Simulation summary

- 2H-carborundum, initial structure: wurtzite: GGA-PBEsol lowest optical phonon at the zone centre (negative if imaginary) 253.3 cm⁻¹, mean lattice thermal conductivity at 300 K 485.0 W/(m K), lattice thermal conductivity across the c axis at 300 K 508.2 W/(m K), lattice thermal conductivity along the c axis at 300 K 438.5 W/(m K), mean lattice thermal conductivity at 300 K with a single isotope of each element 549.2 W/(m K); vs experimental value: SiC (4H, P63mc): thermal conductivity 345 W/(m K) (single crystal, along c, 300 K, semi-insulating); SiC (6H, P63mc): thermal conductivity 490 W/(m K) (single crystal, in the basal plane, 300 K, high purity); SiC (α, P63mc): thermal conductivity 500 W/(m K) (298 K)
- Bi2InNaK2 (Pmc2_1, orthorhombic): r2SCAN+rVV10 volume 33.7 Å³/atom
- ordered Mg0.75Cd0.25S (P-43m, cubic): HSE calculated least direct gap 3.81 eV
- AlNi2Ho2 (Immm, orthorhombic): r²SCAN density 8.66 g/cm³, energy above competing phases -10 meV/atom, states at Fermi level 0.55 per eV per atom
- ThCaF6 (P-6m2, hexagonal): r²SCAN energy of formation -4.29 eV/atom
- calcium carbodiimide (R-3m, rhombohedral), under 4 GPa: GGA-PBEsol change in volume -5.024 %
- LiAg2AuTe2 (I4122): r2SCAN+rVV10 density 8.09 g/cm³, cohesive energy 3.13 eV/atom
- ordered CsBr1.5Cl1.5 (P2_1/m, monoclinic): an optimally tuned hybrid (PBE-based) tuned share of exact exchange at short range 41.5 %, spread of the Wannier function that it's tuned on 7.53 Å²
- BaTcBr6 (R-3m): r2SCAN+rVV10 density 4.83 g/cm³, energy above competing phases 37 meV/atom, cohesive energy 3.50 eV/atom
- HgCdI4 (P-4m2): rev-vdW-DF2 density 5.56 g/cm³, energy above competing phases 7 meV/atom
- digallium tritelluride (Imm2, orthorhombic): r2SCAN+rVV10 density 5.51 g/cm³, energy above competing phases 11 meV/atom, cohesive energy 3.06 eV/atom; vs experimental value: Ga2Te3 (F-43m): cohesive energy 3.04 eV per atom (heats of formation); Ga2Te3 (cubic, F-43m): density 5.57 g/cm³ (298 K)
- Ti2CGe MAX phase (P6_3/mmc, hexagonal): GGA-PBEsol lattice constant a 3.053 Å, lattice constant c 12.88 Å, density 5.760 g/cm³, mean distance to the nearest neighbour 2.258 Å; vs experimental value: a = 3.07, c = 12.93 Å (MAX phase), density 5.64 g/cm³ (H-phase, X-ray density, X-ray diffraction)
- CrKTe2 (P-3m1, trigonal): GGA-PBE calculated band gap 0.59 eV
- magnesium orthogermanate (Fd-3m, cubic), (001) biaxial strain, ε = +2.25%: GGA-PBEsol (remark: without LO-TO splitting) top optical phonon 720 cm-1; vs experimental value: unstrained Mg2GeO4 (Fd-3m): highest zone-centre phonon 777 cm⁻¹ (powder, Raman)
- AlYN2 (P3m1, trigonal): r²SCAN hole mass (harmonic mean over directions) 2.053 m_e
- SnK2Te5 (I4/mcm, tetragonal): r²SCAN density 4.15 g/cm³, energy above competing phases 102 meV/atom, cohesive energy 2.58 eV/atom; vs experimental value: SnK2Te5 (tetragonal, I4/mcm): density 5.08 g/cm³ (direct density measurement)
- Co3La (R-3m, rhombohedral): GGA-PBE density 7.35 g/cm³, energy above competing phases -5 meV/atom, cohesive energy 4.89 eV/atom, states at Fermi level 0.96 per eV per atom
- B2 GaRu: GGA-PBE bulk modulus 202 GPa
- fluorite-type lutetium dihydride: PET-OMat-S (machine-learned potential) shear modulus (Hill average) 58.43 GPa, Young's modulus (Hill average) 143.7 GPa, elastic constant C11 136.6 GPa, elastic constant C12 64.44 GPa, elastic constant C44 80.74 GPa, Poisson's ratio (Hill average) 0.229
- PtAcSb (P6_3/mmc, hexagonal): r2SCAN+rVV10 energy of formation -1.31 eV/atom
- VFe3O6 (R32, rhombohedral): r2SCAN+U volume 10.2 Å³/atom
- VFe2O5 (C2/c, monoclinic): r2SCAN+U largest atomic moment 3.96 μB, magnetisation 0.00 T, lead of parallel spins over the best other order -71.3 meV per magnetic atom
- LiFe3O5 (C2/m): r2SCAN+U (remark: the magnetic order is undecided) net moment 0.00 μB/atom
- GaLuC (Cmcm, orthorhombic): r²SCAN density 9.47 g/cm³, energy above competing phases 48 meV/atom, cohesive energy 5.40 eV/atom, states at Fermi level 0.12 per eV per atom